[r2SCAN] B-type Sm2O3: V/N = 15.0 Å3/atom; vs experiment: volume = 14.97 Å³/atom (diffraction)
[PBEsol] beta-MoSi2 (space group P6_222), (0001) slab, film thickness 10.9 Å: calculated bandgap = 0.00 eV
[r2SCAN] TiO2 (space group P2/m): volumetric mass density = 4.14 g/cc, energy above the lowest-energy combination of other phases = 41 meV atom⁻¹, cohesive energy per atom = 6.74 eV/atom; vs experiment: TiO2 (phase not stated): density = 4.2 g/cm³ (300 K), cohesive energy = 1913 kJ/mol (enthalpy of atomisation at 298.15 K)
[r2SCAN] DyScGe (space group I4/mmm): V/N = 23.1 Å3/atom
[HSE06] karrooite (MgTi2O5) (space group Cmcm): calculated bandgap = 4.48 eV; vs experiment: band gap = 3.4 eV (pseudobrookite)
[PBE] BeSiP2 (space group P-4m2): V/N = 16.8 Å3/atom
[r2SCAN] Zr(TeO3)2 (space group P2_1): volumetric mass density = 4.98 g/cc, cohesive energy per atom = 4.98 eV/atom
[PBEsol] Pd2AgCd (space group I4/mmm): volumetric mass density = 11.25 g/cc, electronic density of states at the Fermi level N(EF) = 0.25 per eV per atom
[r2SCAN] TaOCl2 (space group C2/m): high-frequency dielectric constant ε∞ = 4.63
[r2SCAN] B2P2O7F2 (space group P2_12_12): V/N = 13.1 Å3/atom
[r2SCAN+rVV10] ordered BiI2.5Cl0.5 (space group P1): formation energy from the elements = -0.62 eV/atom
[PBEsol] TiSiC2 (space group R3m): lowest zone-centre optic mode frequency (negative when imaginary) = 163.6 cm-1, mean κ_lat (T = 300 K) = 104.7 W m-1 K-1, κ_lat ⊥ c at 300 K = 128.3 W m-1 K-1, c-axis lattice thermal conductivity at 300 K = 57.57 W m-1 K-1, average lattice thermal conductivity of the isotopically pure crystal at 300 K = 116.0 W m-1 K-1
[r2SCAN] Sc2CdC (space group P6_3/mmc): volumetric mass density = 4.82 g/cc, cohesive energy per atom = 4.71 eV/atom, electronic density of states at the Fermi level N(EF) = 0.54 per eV per atom
[PBEsol] Nb3Sb (space group Pm-3n): lattice parameter along the a axis = 5.236 Å, volumetric mass density = 9.267 g/cc, average distance from each atom to its closest neighbor = 2.695 Å; vs experiment: a = 5.26 Å (powder), density = 9.126 g/cm³ (β-W)
[r2SCAN+U] La2NiRuO6 (space group R-3): volumetric mass density = 7.25 g/cc
[PBE] Os(0001), 160 °C, 10000 Pa: minimum exchange energy with the second layer = 0.00 eV, activation barrier for OH + H = 0.79 eV
[PBE] Cs2Ag2ZrTe4 (space group P4_2/mcm): net spin moment = 0.00 μB/atom
[at 1064 nm, r2SCAN carried to HSE06's gap by Miller's rule] Rb2MgSiS4 (space group C2), wavelength: 1064: largest effective nonlinear optical coefficient d_eff under phase matching at 1064 nm = 1.92 pm/V, phase-matched figure of merit d_eff²/n³ at 1064 nm = 0.65 pm²/V², d_powder(1064 nm) = 1.81 pm/V, largest nonlinear optical coefficient d at 1064 nm with all waves polarised in the same direction = 2.98 pm/V
[r2SCAN] Cu2SbTe (space group P2_1/c): volumetric mass density = 6.57 g/cc, energy above the lowest-energy combination of other phases = 26 meV atom⁻¹, cohesive energy per atom = 3.19 eV/atom, electronic density of states at the Fermi level N(EF) = 0.142 per eV per atom
[r2SCAN] 10^17.5 cm⁻³ Zn-doped GaSe from growth at 900 °C and anion share 1: log₁₀ of the hole density in cm⁻³ = 16.94, acceptor ionisation energy = 0.149 eV, decimal logarithm of the solubility in atoms per cubic centimetre = 18.46, dopant supersaturation = -0.337 eV
[r2SCAN] Hf2Ni2Bi3 (space group R3m): net spin moment = 0.00 μB/atom
[PBEsol] In3STe2 (space group P-3m1): mean density of states in a window of roughly ±0.2 eV centred on EF = 0.432 states/eV per atom, isotropic shear modulus μ (Hill approximation) = 13.49 GPa, Young's modulus E in the Hill approximation = 37.18 GPa, elastic stiffness coefficient c11 = 70.82 GPa, elastic stiffness coefficient c12 = 43.54 GPa, elastic stiffness coefficient c13 = 42.56 GPa
[HSE06] LiSiON (space group Iba2): calculated smallest valence-to-conduction band separation at the same k-point = 6.33 eV
[PBEsol] InAuPdSn (space group P3m1) (remark: without LO-TO splitting): maximum zone-center phonon frequency (no LO-TO splitting) = 201 cm-1
[r2SCAN+rVV10] Na5Cu3Au2O10 (space group C2/m): formation energy from the elements = -1.07 eV/atom
[isotropic Eliashberg theory in PBEsol] AuPb (space group P6_3/mmc): superconducting transition temperature from isotropic Eliashberg theory = 0.4 K
[PBEsol+D3(BJ)] zinc-blende InP (space group F-43m): V/N = 24.6 Å3/atom; vs experiment: volume = 25.03 Å³/atom (diffraction)
[PBEsol] TiNbC2 (space group P4/mmm): mean density of states in a window of roughly ±0.2 eV centred on EF = 0.319 states/eV per atom, mean Fermi velocity ⟨vF⟩ = 6.418 10⁵ m/s, Drude plasma energy ħω_p averaged over directions = 5.944 eV, ħω_p,ab = 5.887 eV, Drude plasma energy ħω_p along the c axis = 6.058 eV, directionally averaged resistivity–mean free path product = 9.505 10⁻¹⁶ Ω m²
[PBEsol] ordered In0.5Al0.5P0.5As0.5 (space group P3m1), +1.5% (0001) biaxial strain: isotropic shear modulus μ (Hill approximation) = 33.92 GPa, Young's modulus E in the Hill approximation = 86.24 GPa, elastic stiffness coefficient c11 = 110.7 GPa, elastic stiffness coefficient c12 = 42.57 GPa, elastic stiffness coefficient c13 = 31.82 GPa
[LDA (VWN)] ordered Mg0.75Zn0.25O (space group Pm-3m), -2% (001) biaxial strain: average electron effective mass = 0.29 mₑ
[r2SCAN+U] CoFe3Al2O8 (space group P222_1): calculated smallest valence-to-conduction band separation at the same k-point = 1.79 eV
[PBE] Ge5SiN8 (space group F-43m), neutral Ge vacancy (4-fold site), 28-atom cell: average outward displacement of the defect's nearest neighbors = 0.234 Å, largest host-atom relaxation distance = 0.244 Å